Formula & Space group & System & Functional & Volume [Å³ per atom] & observed \\
\hline
gallium nitride (GaN) & - & at 12 gigapascals & MACE-MPA-0 (machine-learned potential) & 10.9 & GaN (P63mc) at ambient pressure: volume 11.52 Å³/atom (diffraction) \\
LiCuZrS3 & Cmcm, #63 & - & r2SCAN meta-GGA & 18.3 & - \\
LaPtIn & P-62m & - & r²SCAN+rVV10 & 23.6 & - \\
B3 magnesium selenide & - & - & GGA-PBE & 26.9 & - \\
Ac3Pt4Si & P-6 & - & r2SCAN meta-GGA & 26.3 & - \\
CaPt3Au2 & P6/mmm, #191 & - & r2SCAN meta-GGA & 19.1 & - \\
SnPtS4 & P2/m & - & PET-OMat-S+D3(BJ) (machine-learned potential) & 19.8 & - \\
NiRhAl2 & Fm-3m, #225 & - & GGA-PBE & 12.9 & - \\